First-principles data

## ordered Mg0.25Zn0.75O [Cm, monoclinic]
HSE06 hybrid DFT results
calculated Eg^dir: 3.08 eV
measured: Mg0.25Zn0.75O (alloy, P63mc): band gap 3.83 eV (film, optical absorption)

## cadmium tin phosphide chalcopyrite, neutral V_P defect, P-rich
r2SCAN+rVV10 results
defect formation energy (no ionic relaxation): 2.38 eV
Δμ_tot: 1 μB

## cobalt phosphosulfide (CoPS) [Pmn21, orthorhombic]
PET-OMat-S (machine-learned potential) results
volume per atom: 13.6 Å³ per atom

## TiNi2Ga2 [Pmmn, orthorhombic]
r2SCAN meta-GGA results
volume per atom: 14.0 Å³ per atom

## Sn2TiSe6 [C2/m]
r2SCAN+rVV10 results
volume per atom: 25.2 Å³ per atom

## K2HfF4BrCl [Cm, monoclinic]
r2SCAN+SOC results
calculated electronic band gap: 5.61 eV

## Ca2PtO4 [Cmmm, orthorhombic]
SevenNet-l3i5 (machine-learned potential) results
lowest optical phonon frequency at Γ (imaginary shown as negative): 124.0 1/cm

## Fm-3m Al(100) contact on Pna21 ZnCl2(110)
r2SCAN+rVV10 with HSE06 band edges results
remark: this method failed a lab check: a barrier's change between two metals on one substrate
barrier height ΦBn: 1.88 eV
barrier height ΦBp: 3.69 eV

## Ba2YAlO5(10-1) slab [P21/c, monoclinic], terminated by a half-occupied layer of Ba over Ba, O, O, YO2, Al2O2, YO2, O, O, Ba and 2 Ba, from the bulk band edges
HSE06 hybrid DFT results
E_vac − E_CBM: -1.39 eV

## La6Co2Ru [C2/m, monoclinic]
r2SCAN meta-GGA results
unscreened Drude plasma energy: 2.33 eV
lowest bare plasma energy over all polarisations: 2.07 eV
lowest bulk plasmon energy: 10.83 eV
percentage of solar radiation absorbed by an opaque slab: 42 %
T_vis of a 10 nm film: 18 %
width of the energy range where the principal components of Re ε differ in sign: 0.00 eV

## La2Ru2GaSn [Cm]
r2SCAN meta-GGA results
La 5d PDOS at EF (states/eV/La atom): 0.39
La 4f PDOS at EF (states/eV/La atom): 0.098
Ru 4d PDOS at EF (states/eV/Ru atom): 0.76
Ga 4s PDOS at EF (states/eV/Ga atom): 0.085
Ga 4p PDOS at EF (states/eV/Ga atom): 0.50
Sn 5s PDOS at EF (states/eV/Sn atom): 0.036

## Ba2Ca3Al5Si5 [P-6m2]
r2SCAN meta-GGA results
modulus of rigidity: 41.6 GPa
Young's modulus E: 100 GPa
Poisson ratio: 0.20
density: 3.05 g cm⁻³
bulk modulus of elasticity: 51.7 GPa
universal elastic anisotropy index: 0.36